First-principles data

PET-MAD-S 1.6 (machine-learned potential) gives Y5LuN6 (space group C2/m) a volume of 14.5 Å³ per atom.
r2SCAN meta-GGA predicts that Pb₆CdTe₇ (space group I4/mmm) has a volume of 34.0 Å³ per atom.
When C7H5N3O2 (P-1) is measured, the volume is 10.74 Å³/atom (80 K, diffraction). r2SCAN+rVV10 predicts that C₇H₅N₃O₂ (space group P-1) has a volume of 10.0 Å³ per atom.
HSE06 hybrid DFT predicts that NbAsS (space group Immm) has a volume of 17.2 Å³ per atom.
When BaTi5O11 (P21/c) is measured, the volume is 11.77 Å³/atom (diffraction). r2SCAN+rVV10 predicts that BaTi5O11 (space group P21/c) has a volume of 11.7 Å³ per atom.
r2SCAN+U predicts that Tl₂UCl₆ (space group P2₁/c) has a volume of 33.2 Å³ per atom.
r2SCAN meta-GGA gives CoGa₂ (space group Cmcm) a volume of 13.5 Å³ per atom.
r2SCAN meta-GGA predicts that YAg₆In₆ (space group Immm) has a volume of 20.8 Å³ per atom.
DFT-LDA gives HfZrPtS6 (space group P3m1) a volume of 19.4 Å³ per atom.
SevenNet-0 (machine-learned potential) gives ZrAuZn₄ (space group P6/mmm) a volume of 16.5 Å³ per atom.
DFT-LDA predicts that AgIn₂SnBi (space group P3m1) has a volume of 26.3 Å³ per atom.
r2SCAN meta-GGA predicts that Ag₂Cd(CO₃)₂ (space group R-3) has a volume of 12.2 Å³ per atom.
r2SCAN meta-GGA gives La₇B (space group P2₁/c) a volume of 33.7 Å³ per atom.
In the lab, TaTe2 (C2/m) at ambient pressure shows a volume of 26.32 Å³/atom (diffraction). vdW-DF-C09 predicts that TaTe₂ (space group R3m) (pressure: 6 GPa) has a volume of 24.1 Å³ per atom.
r2SCAN+rVV10 predicts that NaCo₂InIr₂S₈ (space group P-1) has a volume of 18.3 Å³ per atom.
GGA-PBEsol predicts that La₂FeGaC (space group P4/mmm) has a volume of 20.4 Å³ per atom.
r2SCAN+rVV10 predicts that LiGa₃SnP₄ (space group R3m) has a volume of 21.4 Å³ per atom.
Experimentally, unstrained MgTiO3 (R-3) has a volume of 10.25 Å³/atom (diffraction). r2SCAN meta-GGA gives geikielite (MgTiO3) (space group R-3) (-1.5% uniaxial strain along [0001]) a volume of 10.1 Å³ per atom.
r2SCAN meta-GGA predicts that BaLa₂H₈ (space group Immm) has a volume of 13.1 Å³ per atom.
r2SCAN meta-GGA gives CdHgZnTe₃ (space group I4mm) (pressure: 1 GPa) a volume of 26.4 Å³ per atom.
SevenNet-l3i5 (machine-learned potential) gives Fe4PdMn4 (space group I4/mmm) a volume of 11.2 Å³ per atom.
r2SCAN meta-GGA predicts that Ca5GaAl2 (space group I4/mcm) has a volume of 30.5 Å³ per atom.
r2SCAN+rVV10 predicts that K₂YbMgAs₂ (space group P-4m2) has a volume of 29.1 Å³ per atom.
PBEsol+D3(BJ) predicts that CaAuAs (space group P-6m2) (under uniaxial strain of +2.4% in the [1-100] direction) has a volume of 21.4 Å³ per atom.
GGA-PBEsol predicts that Mg5Se2Te3 (space group I-4m2) (-0.8% uniaxial strain along [001]) has a volume of 30.2 Å³ per atom.
GGA-PBEsol predicts that Hf₂Ni₂AlSb (space group I-42d) has a volume of 17.6 Å³ per atom.
AM05 gives Mg₂STe (space group R3m) a volume of 28.5 Å³ per atom.
EAM (force field) predicts that FePd₄Ni₄ (space group C2/m) has a volume of 13.0 Å³ per atom.
r2SCAN+U gives Mn2TiWO6 (space group P1) a volume of 11.3 Å³ per atom.
r2SCAN+rVV10 predicts that KPuH₂Br₈ (space group P-1) has a volume of 31.2 Å³ per atom.
r2SCAN+U gives V₂P₅O₁₆ (space group P2/c) a volume of 13.9 Å³ per atom.
SevenNet-l3i5 (machine-learned potential) predicts that W₆InSn (space group Pm-3) has a volume of 17.0 Å³ per atom.